Simulation summary

[PBEsol] Na2AlSi (P4/nmm): electrical resistivity at 300 K = 15.4 μΩ·cm
[r²SCAN] Bi2 O11 Ra4 Sr2 (C2, monoclinic): net spin moment = 0.00 μB per atom
[r²SCAN] Hg1 Na3 (Fm-3m, cubic): volume = 27.7 Å³ per atom
[PBE+D4] cadmium chloride (R-3m, rhombohedral), ε_[11-20] = +1.6%, uniaxial (remark: without LO-TO splitting): highest Γ-point phonon frequency = 220 cm-1
[r2SCAN+U] sarcopside Fe3(PO4)2 (P21/c) (remark: the magnetic order is undecided): maximum local magnetic moment = 3.49 Bohr magnetons, saturation magnetic polarisation Js = 0.31 T, lowest energy among non-FM spin configurations, referenced to FM = -9 meV per magnetic atom
[SevenNet-l3i5 (machine-learned potential)] Ge6 Si1 (C2/m, monoclinic), point defect Bi_Ge (site 4 of 6), 1 of 36 replaced: ΔE_sub = 0.86 eV
[r²SCAN] NaMn2SbSe (I4mm): density = 4.30 g/cm³, decomposition energy ΔEd (compound minus competing phases) = 49 meV per atom, cohesive energy = 3.16 eV/atom
[r²SCAN] AlB2-type niobium diboride: G = 210 GPa, Young's modulus (Y) = 510 GPa [measured: Young's modulus 630 GPa]
[r²SCAN] Cs1 Gd1 O4 Si1 (I-4, tetragonal): density = 4.02 g/cm³, cohesive energy = 5.99 eV/atom
[PBEsol] Al1 In2 N1 P2 (Imm2, orthorhombic): elastic-constant Debye temperature TD = 356.1 K
[r2SCAN+rVV10] Ag2 F8 In1 Rh1 (Cm, monoclinic): formation energy = -1.90 eV/atom
[PBEsol] wurtzite Si0.5Ge0.5, ε_biax = -1.6% in the (0001) plane: K0 = 91 GPa
[PBE] CsCl-type cesium iodide: volume = 47.6 Å³ per atom [measured: volume 47.62 Å³/atom (diffraction)]
[Boltzmann equation in PET-OMat, on a structure that the potential relaxed and DFT didn't] SmMgCuAs2 (P3m1), temperature: 300: mean phonon thermal conductivity κph at room temperature from the Peierls-Boltzmann equation with a learned interatomic potential = 1.26 W/mK, lattice thermal conductivity along the most conductive direction at room temperature from the Boltzmann transport equation with a machine-learned potential = 1.59 W/mK, MLIP-BTE phonon thermal conductivity at room temperature, minimised over all directions = 0.60 W/mK, lattice thermal conductivity anisotropy ratio κ_max/κ_min at room temperature (BTE, machine-learned potential) = 2.65, orientation-averaged phonon thermal conductivity at room temperature excluding phonon-isotope scattering (BTE with MLIP force constants) = 1.28 W/mK, average phonon linewidth-to-frequency ratio at room temperature from the Boltzmann transport equation with a machine-learned interatomic potential = 6.9 %
[G₀W₀@r2SCAN] palladium trichloride (C2, monoclinic), start: r²SCAN: minimum direct G0W0 band gap (r2SCAN starting point) = 0.81 eV, G₀W₀/r²SCAN gap difference Eg(direct) − Eg(fundamental) = 0.03 eV
[PBEsol, at 300 K with vibrations] P1 Rh1 Sm1 (I41md, tetragonal): atomic volume at room temperature with phonon contributions (PBEsol) = 18.86 Å³ per atom
[r²SCAN] ordered Cs1.5Na0.5Te (Cmcm, orthorhombic): formation energy = -1.19 eV/atom
[PBEsol] rock-salt PbSe (Fm-3m): polycrystalline longitudinal sound velocity = 3.354 km s⁻¹, shear sound speed (polycrystalline) = 1.897 km s⁻¹, elastic-constant Debye temperature TD = 205.9 K [measured: longitudinal speed of sound 3220 m/s (NaCl type), transverse speed of sound 1760 m/s (NaCl type), Debye temperature 156 K (0 K)]
[PBEsol] PrPd2Hg4Tl3 (Amm2): volume = 22.3 Å³ per atom
[r2SCAN+rVV10] P2 Pb3 S8 (P213, cubic): net spin moment = 0.00 μB per atom
[PBE] ordered Li2Se0.5S0.5 (P4/mmm, tetragonal): volume = 16.9 Å³ per atom
[HSE06] Rb2LiVO4 (Cmc21): calculated band-gap energy = 5.63 eV [measured: optical gap 3.8 eV (at an unstated temperature, by diffuse reflectance, on a polycrystalline sample)]
[r²SCAN] wurtzite-derived β-copper gallium oxide: largest principal effective mass of holes = 32.68 m₀, energy separation to the next band at the valence band maximum = 0.00 eV, smallest direct gap between the first and second conduction bands near the band edge = 3.19 eV, closest approach in energy of the top valence band to the next lower band around the VBM = 0.00 eV
[PET-MAD, by classical dynamics] Li3(SO4)F (P4/nmm), element: Li, temperature: 600, vacancies: 2: Li diffusion activation energy Ea (2% of Li sites vacant, MD with a universal MLIP) = 0.38 eV